Simulation summary

r2SCAN+rVV10 predicts that Cs2TlPCl6 (space group Fm-3m) has an E above hull of 44 meV/atom, a cohesive energy per atom of 3.03 eV atom⁻¹, a ρ of 3.86 g/cm³ and a formation energy E_f calculated with spin–orbit coupling (SOC) of -1.478 eV atom⁻¹.
r2SCAN with independent particles and HSE06's gap, where absorption reaches 1 per μm predicts that AgMgInSe3 (space group Cm) (remark: by direct transitions alone, 0.19 eV above the indirect gap) has an optical absorption edge taken at α = 1 μm⁻¹ of 1.40 eV.
r2SCAN with HSE06 band edges predicts that N on the O site (NO) in triclinic Mg2B2O5 (crystallographic site 2i, (x, y, z) = (0.06, 0.86, 0.3)) has a zero-phonon transition energy for electron capture by the q = 0 defect of 4.39 eV, a relaxation energy E_rel (electron capture, initial charge 0) of 1.64 eV, a mean phonon energy of the q → q − 1 electron-capture transition with q = 0 of 104 meV, a PL band maximum ħω_max for radiative capture of a CBM electron in charge state 0 of 2.75 eV and an emission FWHM at room temperature for electron capture in charge state 0 of 0.99 eV.
r2SCAN predicts that Tl2SnO3 (space group Pnma) has a 6s orbital population per Tl atom (occupied states) of 1.6, an occupied Tl 6s band centre relative to the VBM of -3.76 eV, a 6p orbital population per Tl atom (occupied states) of 0.9, an occupied Tl 6p band centre relative to the VBM of -3.23 eV, a 5s orbital population per Sn atom (occupied states) of 0.7 and an occupied Sn 5s band centre relative to the VBM of -6.95 eV.
r2SCAN gives Hf2MoMn3 (space group R-3m) a density of states at the Fermi level with spin-orbit coupling of 0.52 per eV per atom.
r2SCAN gives TiNi6In (space group P-6m2) a net spin moment of 0.00 μB per atom.
r2SCAN+rVV10 gives C14H17N3S (space group P-1) a nearest-neighbour H–N distance of 1.02 angstrom, a nearest-neighbour C–H distance of 1.08 angstrom, a nearest-neighbour C–N distance of 1.16 angstrom, a NN C–C separation of 1.36 angstrom and a nearest-neighbour C–S distance of 1.68 angstrom.
r2SCAN + spin-orbit coupling gives Y2ZrSe5 (space group Cmcm) a VB spin splitting of 0.00 meV, a VB spin-splitting coefficient α of 0.00 eV Å, a conduction-electron spin splitting of 0.00 meV and a conduction band spin splitting parameter α_c of 0.00 eV Å.
HISS predicts that Ni3SnN (space group Pm-3m) has a softest optical mode frequency at q = 0 (negative if unstable) of 78.89 cm^-1.
r2SCAN+U predicts that Mg3VO4 (space group P2/c) (300 K) has a lattice thermal conductivity κ_L of 23 W m-1 K-1, a phonon thermal conductivity of the isotopically pure crystal of 24 W m-1 K-1, a lattice thermal conductivity at a grain size of 100 nm of 14 W m-1 K-1, a lattice contribution to the thermal diffusivity of 7.1 mm²/s, a constant-volume volumetric heat capacity ρc_v of 3.27 MJ/(m³ K) and a heat-capacity-weighted anharmonic phonon linewidth as a percentage of frequency of 0.66.
r2SCAN gives LuCu4Al (space group Cmmm) a nearest-neighbour Cu–Al distance of 2.48 angstrom and a nearest-neighbour Lu–Cu distance of 2.85 angstrom.
r2SCAN predicts that a (10-10)-oriented V2C surface (space group P-3m1) (terminated by V over C) has a Δz of surface V (positive away from the slab center) of -0.27 angstrom.
r2SCAN predicts that A15 Ta3Sn has a weighted surface energy of the Wulff shape of 2.05 J m⁻², a flatness of the Wulff polyhedron of 1, a degree of elongation of the equilibrium particle shape of 1, a sphericity Ψ of the equilibrium particle shape of 0.96 and a ΔE_f (5 nm particle) of 0.213 eV atom⁻¹.
r2SCAN + spin-orbit coupling gives AgIn5S8 (space group F-43m) (remark: The undoped crystal's own electrons and holes change the coefficient by 10 μV/K or more up to 10¹⁹ per cm³ at 600 K and up to 10²⁰ at 900 K, and the second set's often at heavier doping and lower temperature too. Those values, of which some even have their sign reversed, hang on the gap, and on giving electrons and holes the same relaxation time. r2SCAN usually makes a gap too narrow. HSE06 gives these bands a gap of 0.95 eV) an intrinsic S at room temperature (DOS scattering model) of -609 μV/K, an intrinsic S at T = 600 K (DOS scattering model) of -259 μV/K and an intrinsic S at T = 900 K (DOS scattering model) of -161 μV/K.
In experiments on YOF (R-3m), the band gap is 7.2 eV (powder). HSE06 gives YOF (space group P21/c) a calculated minimum vertical gap between the valence and conduction bands of 6.79 eV and a calculated band gap in the presence of spin-orbit coupling of 6.66 eV.
r2SCAN gives a (110)-oriented Hf2IrCu surface (space group Fm-3m) an E_vac − E_F of 4.09 eV.
r2SCAN with HSE06 band edges predicts that the Al self-interstitial (Al_i) in defect chalcopyrite HgAl2Se4 (remark: further charges may be stable) has a (+/3+) CTL above the VBM of 2.12 eV and a (+/3+) CTL below the CBM of 0.29 eV.
PBEsol gives SC16 GaAs (space group Pa-3) (+1% uniaxial strain along [110]) an elastic strain energy of 0.670 meV/atom and a uniaxial normal stress (compression negative) of 1.071 GPa.
r2SCAN+rVV10 gives rhombohedral TeO3 (11-20) deposited on tetragonal Ba4Sb2O (001) an interfacial work of separation of 2.73 J m⁻², a smallest cross-interface atomic separation of 2.09 angstrom and an interfacial dipole of 2.90 eV.
r2SCAN+rVV10 gives CrTa2Se2S4 (space group R3m) a density of states at the Fermi level with spin-orbit coupling of 0.43 per eV per atom.
r2SCAN with HSE06 band edges predicts that N on the S site (NS) in Zn2OS (space group I-42d) has a zero-phonon transition energy for electron capture by the q = 0 defect of 1.59 eV, a relaxation energy E_rel (electron capture, initial charge 0) of 0.44 eV, a mean phonon energy of the q → q − 1 electron-capture transition with q = 0 of 42 meV and a PL band maximum ħω_max for radiative capture of a CBM electron in charge state 0 of 1.16 eV.
r2SCAN predicts that RbCdPdF6 (space group Imma) has a mean Bader basin volume V_Bader of Rb of 26.7 Å^3, a mean Bader basin volume V_Bader of Cd of 14.5 Å^3, a mean Bader basin volume V_Bader of Pd of 12.8 Å^3 and a mean Bader basin volume V_Bader of F of 14.8 Å^3.
r2SCAN predicts that low-temperature argyrodite Li6AsS5I has a magnitude of C_Q(I) of 38.1 MHz and a position of the highest-frequency peak in the iodine NQR spectrum of 10.4 MHz.
r2SCAN predicts that a (110)-oriented Ag3SbO4 surface (space group P4122) (terminated by AgO over SbO2) has a Δz of surface O (positive away from the slab center) of 1.05 angstrom and a Δz of surface Ag (positive away from the slab center) of -0.50 angstrom.
r2SCAN+D3(BJ) predicts that NaInP2Se3S3 (space group P1) has a softest optical mode frequency at q = 0 (negative if unstable) of 40.81 cm^-1.
r2SCAN gives BaNiZn3 (space group Cmcm) a mean Bader basin volume V_Bader of Ba of 25.6 Å^3, a mean Bader basin volume V_Bader of Ni of 15.6 Å^3 and a mean Bader basin volume V_Bader of Zn of 18.9 Å^3.
r2SCAN predicts that CoNiSb4 (space group P2/m) has an ε_2 at 3 eV excluding the intraband (Drude) term of 25 and an ε_2 at 5 eV excluding the intraband (Drude) term of 8.0.
r2SCAN+rVV10 with HSE06 band edges gives orthorhombic In4Se3 (010) grown on rhombohedral CsGeI3 (11-20) a valence band offset E_v(film) − E_v(substrate) of 0.645 eV and a conduction band offset E_c(film) − E_c(substrate) of 0.200 eV.
PET-OMAD-S (machine-learned potential) gives Cs2GeCl5I (space group I4mm) an elastic stiffness coefficient c44 of 8.30 GPa, a VRH Poisson's ratio of 0.245, a longitudinal sound velocity v_l (polycrystalline) of 2.274 km/s, a polycrystalline transverse sound velocity of 1.321 km/s and a Debye characteristic temperature from elastic data of 137.9 K.
r2SCAN gives Sr2MgAg2Zn (space group Ibam) a real part of the dielectric function at 633 nm of -10 and a dielectric loss factor ε″ at 633 nm wavelength of 12.
r2SCAN predicts that BaRhSn (space group C2/m) has an ε_2 at 0.5 eV excluding the intraband (Drude) term of 50, an ε_2 at 0.75 eV excluding the intraband (Drude) term of 22, an ε_2 at 1 eV excluding the intraband (Drude) term of 20, an ε_2 at 1.25 eV excluding the intraband (Drude) term of 19, an ε_2 at 1.5 eV excluding the intraband (Drude) term of 16 and an ε_2 at 2 eV excluding the intraband (Drude) term of 15.
r2SCAN gives BeFe2O4 (space group Pnma) a net spin moment of 0.00 μB per atom.